Calculated properties

crystal, space group, method, result, experimental value
Au2CoZn8, Immm, r2SCAN meta-GGA, convex hull distance ΔE_hull 33 meV atom⁻¹; cohesive energy E_c 2.24 eV/atom; total density of states (TDOS) at E_F 0.25 per eV per atom; γ_band 6.5 mJ/(mol K²); ρ 10.08 g cm⁻³; energy of formation including the spin-orbit interaction -0.128 eV/atom, -
MgPd6Zn5, Cmmm, r2SCAN meta-GGA, convex hull distance ΔE_hull 1 meV atom⁻¹; cohesive energy E_c 3.43 eV/atom; total density of states (TDOS) at E_F 0.21 per eV per atom; γ_band 5.9 mJ/(mol K²); ρ 9.68 g cm⁻³, -
Fr2NbTe3O12, R-3m, r2SCAN meta-GGA, convex hull distance ΔE_hull 0.0 meV atom⁻¹; total density of states (TDOS) at E_F 0.18 per eV per atom; γ_band 7.6 mJ/(mol K²); ρ 6.60 g cm⁻³; energy of formation including the spin-orbit interaction -1.638 eV/atom, -
InYZr2, P4/mmm, r2SCAN meta-GGA, convex hull distance ΔE_hull 127 meV atom⁻¹; cohesive energy E_c 4.69 eV/atom; total density of states (TDOS) at E_F 0.88 per eV per atom; γ_band 8.32 mJ/(mol K²); ρ 6.62 g cm⁻³, -
La2N2Zn, I4/mmm, r2SCAN meta-GGA, convex hull distance ΔE_hull 121 meV atom⁻¹; cohesive energy E_c 4.90 eV/atom; total density of states (TDOS) at E_F 0.34 per eV per atom; γ_band 4.05 mJ/(mol K²); ρ 6.83 g cm⁻³, -
BaP2Zr, R-3m, r²SCAN+rVV10, convex hull distance ΔE_hull 36 meV atom⁻¹; cohesive energy E_c 5.20 eV/atom; total density of states (TDOS) at E_F 0.13 per eV per atom; γ_band 1.20 mJ/(mol K²); ρ 4.88 g cm⁻³, -
Ir4Lu5Si10, P4/mbm, r2SCAN meta-GGA, convex hull distance ΔE_hull 0.0 meV atom⁻¹; cohesive energy E_c 6.01 eV/atom; total density of states (TDOS) at E_F 0.34 per eV per atom; γ_band 15.4 mJ/(mol K²); ρ 9.81 g cm⁻³; energy of formation including the spin-orbit interaction -0.914 eV/atom, -
SbTiZr, I4/mmm, r2SCAN meta-GGA, convex hull distance ΔE_hull 0.0 meV atom⁻¹; cohesive energy E_c 5.04 eV/atom; total density of states (TDOS) at E_F 0.43 per eV per atom; γ_band 3.06 mJ/(mol K²); ρ 6.99 g cm⁻³; energy of formation including the spin-orbit interaction -0.729 eV/atom, -
AlAuCaGa2, Imm2, r2SCAN meta-GGA, convex hull distance ΔE_hull 0.0 meV atom⁻¹; cohesive energy E_c 3.54 eV/atom; total density of states (TDOS) at E_F 0.32 per eV per atom; γ_band 3.75 mJ/(mol K²); ρ 6.83 g cm⁻³; energy of formation including the spin-orbit interaction -0.602 eV/atom, -
AsCrMn, F-43m, r2SCAN meta-GGA, convex hull distance ΔE_hull 143 meV atom⁻¹; cohesive energy E_c 3.38 eV/atom; total density of states (TDOS) at E_F 0.42 per eV per atom; γ_band 2.94 mJ/(mol K²); ρ 6.13 g cm⁻³, -
Al3GaSc4, R-3m, r2SCAN meta-GGA, convex hull distance ΔE_hull 34 meV atom⁻¹; cohesive energy E_c 4.22 eV/atom; total density of states (TDOS) at E_F 0.35 per eV per atom; γ_band 6.64 mJ/(mol K²); ρ 3.61 g cm⁻³, -
AlHf2Mo, Fm-3m, r2SCAN meta-GGA, convex hull distance ΔE_hull 45 meV atom⁻¹; cohesive energy E_c 5.76 eV/atom; total density of states (TDOS) at E_F 0.56 per eV per atom; γ_band 5.28 mJ/(mol K²); ρ 10.77 g cm⁻³; energy of formation including the spin-orbit interaction -0.285 eV/atom, -
Sr5Zn4Ga, P4/mmm, r2SCAN meta-GGA, convex hull distance ΔE_hull 54 meV atom⁻¹; cohesive energy E_c 1.98 eV/atom; total density of states (TDOS) at E_F 0.63 per eV per atom; γ_band 15.0 mJ/(mol K²); ρ 4.36 g cm⁻³, -
BaSrIn6, P-6m2, r2SCAN meta-GGA, convex hull distance ΔE_hull 101 meV atom⁻¹; cohesive energy E_c 2.73 eV/atom; total density of states (TDOS) at E_F 0.50 per eV per atom; γ_band 9.52 mJ/(mol K²); ρ 6.17 g cm⁻³, -
CuFeGa2Hf2Ir2, P-4m2, r2SCAN meta-GGA, convex hull distance ΔE_hull 117 meV atom⁻¹; cohesive energy E_c 5.73 eV/atom; total density of states (TDOS) at E_F 0.50 per eV per atom; γ_band 9.36 mJ/(mol K²); ρ 13.73 g cm⁻³; energy of formation including the spin-orbit interaction -0.575 eV/atom, -
GaSc4Zn, P21/m, r2SCAN meta-GGA, convex hull distance ΔE_hull 6 meV atom⁻¹; cohesive energy E_c 3.82 eV/atom; total density of states (TDOS) at E_F 0.78 per eV per atom; γ_band 11.04 mJ/(mol K²); ρ 4.26 g cm⁻³, -
Ga6Ti5, Immm, r2SCAN meta-GGA, convex hull distance ΔE_hull 96 meV atom⁻¹; cohesive energy E_c 4.10 eV/atom; total density of states (TDOS) at E_F 0.50 per eV per atom; γ_band 13.0 mJ/(mol K²); ρ 6.20 g cm⁻³, -
AgAl2SiSr, Imm2, r2SCAN meta-GGA, convex hull distance ΔE_hull 37 meV atom⁻¹; cohesive energy E_c 3.64 eV/atom; total density of states (TDOS) at E_F 0.22 per eV per atom; γ_band 2.60 mJ/(mol K²); ρ 4.43 g cm⁻³, -
InNi3, I4/mmm, r2SCAN meta-GGA, convex hull distance ΔE_hull 87 meV atom⁻¹; cohesive energy E_c 4.11 eV/atom; total density of states (TDOS) at E_F 0.87 per eV per atom; γ_band 8.24 mJ/(mol K²); ρ 9.55 g cm⁻³, "InNi3 (P63/mmc): Sommerfeld coefficient = 51.6 mJ/(mol K²) (with the phonons' share taken from Ni₃Sn, at a low temperature, from the heat capacity, on a sintered polycrystal)"
Sc3CoAs2, Pnma, r2SCAN meta-GGA, convex hull distance ΔE_hull 69 meV atom⁻¹; cohesive energy E_c 4.85 eV/atom; total density of states (TDOS) at E_F 0.33 per eV per atom; γ_band 4.62 mJ/(mol K²); ρ 5.27 g cm⁻³, -
CNiTi2, Cmcm, r2SCAN meta-GGA, convex hull distance ΔE_hull 78 meV atom⁻¹; cohesive energy E_c 6.06 eV/atom; total density of states (TDOS) at E_F 0.42 per eV per atom; γ_band 4.00 mJ/(mol K²); ρ 5.71 g cm⁻³, -
PtAu, R-3m, r2SCAN meta-GGA, convex hull distance ΔE_hull 30 meV atom⁻¹; cohesive energy E_c 4.52 eV/atom; total density of states (TDOS) at E_F 0.82 per eV per atom; γ_band 3.86 mJ/(mol K²); ρ 19.94 g cm⁻³; energy of formation including the spin-orbit interaction 0.022 eV/atom, -
β-HNiZr, Cmcm, r2SCAN meta-GGA, convex hull distance ΔE_hull 82 meV atom⁻¹; cohesive energy E_c 4.68 eV/atom; total density of states (TDOS) at E_F 0.47 per eV per atom; γ_band 3.33 mJ/(mol K²); ρ 7.30 g cm⁻³, -
Ag2Cl7Cu2, C2/m, r²SCAN+rVV10, convex hull distance ΔE_hull 95 meV atom⁻¹; cohesive energy E_c 2.80 eV/atom; total density of states (TDOS) at E_F 0.31 per eV per atom; γ_band 7.9 mJ/(mol K²); ρ 3.70 g cm⁻³, -
Ba2AgGa3, Fmmm, r2SCAN meta-GGA, convex hull distance ΔE_hull 47 meV atom⁻¹; cohesive energy E_c 3.04 eV/atom; total density of states (TDOS) at E_F 0.55 per eV per atom; γ_band 7.80 mJ/(mol K²); ρ 5.60 g cm⁻³, -
Ga3GdRu, Pm-3m, r2SCAN meta-GGA, convex hull distance ΔE_hull 17 meV atom⁻¹; cohesive energy E_c 4.37 eV/atom; total density of states (TDOS) at E_F 0.36 per eV per atom; γ_band 4.20 mJ/(mol K²); ρ 8.82 g cm⁻³, -
Al3Ca3Si2Zn, P-62m, r2SCAN meta-GGA, convex hull distance ΔE_hull 16 meV atom⁻¹; cohesive energy E_c 3.52 eV/atom; total density of states (TDOS) at E_F 0.32 per eV per atom; γ_band 6.84 mJ/(mol K²); ρ 2.92 g cm⁻³, -
SiTaV, P4/nmm, r2SCAN meta-GGA, convex hull distance ΔE_hull 52 meV atom⁻¹; cohesive energy E_c 6.40 eV/atom; total density of states (TDOS) at E_F 0.50 per eV per atom; γ_band 3.51 mJ/(mol K²); ρ 9.92 g cm⁻³; energy of formation including the spin-orbit interaction -0.632 eV/atom, -
NiRhSc2, P4/mmm, r2SCAN meta-GGA, convex hull distance ΔE_hull 19 meV atom⁻¹; cohesive energy E_c 5.29 eV/atom; total density of states (TDOS) at E_F 0.54 per eV per atom; γ_band 5.08 mJ/(mol K²); ρ 6.47 g cm⁻³, -
InMgY6, P4/mmm, r2SCAN meta-GGA, convex hull distance ΔE_hull 61 meV atom⁻¹; cohesive energy E_c 3.76 eV/atom; total density of states (TDOS) at E_F 0.92 per eV per atom; γ_band 17.44 mJ/(mol K²); ρ 4.67 g cm⁻³, -
CoSb3Sm, Pbcm, r2SCAN meta-GGA, convex hull distance ΔE_hull 67 meV atom⁻¹; total density of states (TDOS) at E_F 0.43 per eV per atom; γ_band 5.10 mJ/(mol K²); ρ 8.19 g cm⁻³; total magnetic moment μ_tot excluding 4f electrons 0.00 μB per formula unit; energy of formation including the spin-orbit interaction -0.581 eV/atom, -
As2BaCu, Cmcm, r2SCAN meta-GGA, convex hull distance ΔE_hull 20 meV atom⁻¹; cohesive energy E_c 3.66 eV/atom; total density of states (TDOS) at E_F 0.28 per eV per atom; γ_band 2.64 mJ/(mol K²); ρ 6.37 g cm⁻³, -